{"formula": "CoSn(PO4)2", "sg": "P21/m", "xc": "HSE06 hybrid DFT", "sizes of the largest moments within atomic spheres (Co) [μB]": 2.61}
{"formula": "Pt₂BP₇F₂₄", "sg": "R3m", "case": "(101̄4) facet", "xc": "r2SCAN+rVV10", "surface energy [J/m²]": 0.10}
{"formula": "alpha-trisilicon tetranitride", "case": "carbon substitutional on silicon, site 6c at 0.08 0.51 0", "xc": "r2SCAN with HSE06 band edges", "zero phonon line (hole capture at charge -1) [eV]": 4.39, "relaxation energy (hole capture at charge -1) [eV]": 1.10, "mean phonon energy (hole capture at charge -1) [meV]": 74, "lower bound on the Huang Rhys factor (hole capture at charge -1)": 14.9, "classical barrier to nonradiative capture (hole capture at charge -1) [eV]": 2.46, "emission peak if radiative (hole capture at charge -1) [eV]": 3.29}
{"formula": "Mg₂SbN", "sg": "R3̄m", "case": "on the lattice of Mg2BiN", "xc": "GGA-PBEsol", "density of states within about 0.2 eV of the Fermi level [states/eV per atom]": 0.138}
{"formula": "Tl₃Ho₂TmSe₆", "sg": "C2/m", "xc": "HSE06 hybrid DFT", "remark": "4f levels left out", "calculated least direct gap [eV]": 2.16, "calculated band gap with spin-orbit coupling [eV]": 1.51, "calculated least direct gap with spin-orbit coupling [eV]": 1.92}
{"formula": "Nd₆N₃S₄Br", "sg": "Pnma", "xc": "r2SCAN shifted to the HSE06 gap", "remark": "4f levels left out", "calculated onset above band gap [eV]": 0.38, "onset of direct absorption at 10 per μm [eV]": 3.48, "direct absorption at 589 nm [per μm]": 0.00, "efficiency of an ideal solar cell 0.5 μm thick by direct absorption [%]": 10.2}
{"formula": "BaMnB₂O₅", "sg": "P2₁/c", "xc": "HSE06 hybrid DFT", "sizes of the largest moments within atomic spheres (Mn) [μB]": 4.14}
{"formula": "AuCu3-type PuAl₃", "xc": "HSE06 hybrid DFT", "remark": "doubtful: the cells may be in different spin or electronic states, so their differences needn't come from the stated change", "volume [Å³ per atom]": 19.4}
{"formula": "RbPS₃", "sg": "Immm", "case": "(110) facet, 16.1 Å film", "xc": "HSE06 hybrid DFT", "surface energy [J/m²]": 0.06}
{"formula": "Mn2FeZnC", "sg": "P4/mmm", "xc": "vdW-DF2", "net moment [μB per atom]": 1.21}
{"formula": "K₂YPuTe₄", "sg": "P2/m", "xc": "r2SCAN+rVV10", "mean Bader charge (K) [e]": 0.79, "mean Bader charge (Y) [e]": 1.89, "mean Bader charge (Pu) [e]": 1.62, "mean Bader charge (Te) [e]": -1.27}
{"formula": "CsYTiS₄", "sg": "P2₁/m", "xc": "r2SCAN+rVV10 shifted to the HSE06 gap", "refractive index at 589 nm (perpendicular to the ab plane)": 2.35, "refractive index at 589 nm (along b)": 2.38, "refractive index at 589 nm (along a)": 2.49}
{"formula": "HfPtGa", "sg": "P6̄2c", "xc": "r2SCAN meta-GGA", "shear modulus [GPa]": 87.7, "Young's modulus [GPa]": 226, "Poisson ratio": 0.29, "density [g/cm³]": 14.3, "hydrostatic bulk modulus [GPa]": 179, "universal anisotropy index": 0.11}
{"formula": "YScRuPt", "sg": "P4mm", "xc": "r2SCAN meta-GGA", "bulk modulus [GPa]": 136}
{"formula": "LaSbS₂Br₂", "sg": "P2₁/c", "xc": "r2SCAN+rVV10", "volume [Å³ per atom]": 28.2, "experiment": "volume = 28.48 Å³/atom (diffraction)"}
{"formula": "Ni₈Zn₂Sn", "sg": "C2/m", "xc": "r2SCAN meta-GGA", "elastic constant (C44) [GPa]": 104, "elastic constant (C55) [GPa]": 43.9, "elastic constant (C66) [GPa]": 103, "elastic constant (C15) [GPa]": -23.1, "elastic constant (C25) [GPa]": -1.5, "elastic constant (C35) [GPa]": 22.4}
{"formula": "CoPtF₆", "sg": "P3̄1c", "xc": "r2SCAN+U", "electron density of states mass [m_e]": 6.8, "effective density of conduction states at 300 K [per cm³]": 4.5e+20, "distance to the next conduction band of its spin [eV]": 0.00, "distance to the conduction bottom of the other spin [eV]": 0.02, "hole mass [m_e]": 8.5, "hole density of states mass [m_e]": 7.5}
{"formula": "Sr₂AgIn₈", "sg": "P4/mmm", "xc": "r2SCAN meta-GGA", "elastic constant (C11) [GPa]": 70.1, "elastic constant (C12) [GPa]": 21.0, "elastic constant (C13) [GPa]": 30.6, "elastic constant (C33) [GPa]": 63.2, "elastic constant (C44) [GPa]": 22.8, "elastic constant (C66) [GPa]": 19.4}
{"formula": "Sc6Co2Ru", "sg": "Immm", "xc": "r2SCAN meta-GGA", "states at the Fermi level [per eV per atom]": 0.57}
{"formula": "La₃CuN", "sg": "P4/mbm", "xc": "r2SCAN+rVV10", "electrons per atom (filled shells, N 2p)": 3.9, "band centre from the Fermi level (filled shells, N 2p) [eV]": -3.04}
{"formula": "WSiC₂", "sg": "R3m", "case": "-0.8% uniaxial strain along [1-100]", "xc": "r2SCAN+rVV10", "density of states within about 0.2 eV of the Fermi level [states/eV per atom]": 0.394, "mean Fermi velocity [10⁵ m/s]": 3.480}
{"formula": "SrCuAgGeS3Se", "sg": "P1", "case": "at 8 GPa", "xc": "HSE06 hybrid DFT", "remark": "doubtful: this method may have relaxed the cell to another structure than the given one", "calculated band gap [eV]": 1.56}
{"formula": "Sn₃Pb₅O₁₂", "sg": "P1", "case": "+1% biaxial strain in the (001) plane", "xc": "GGA-PBEsol", "lowest optical phonon at the zone centre (negative if imaginary) [cm⁻¹]": 40.79}
{"formula": "Ba₆SbI₅", "sg": "C2/m", "xc": "r2SCAN+rVV10", "states at Fermi level with spin-orbit coupling [per eV per atom]": 0.53}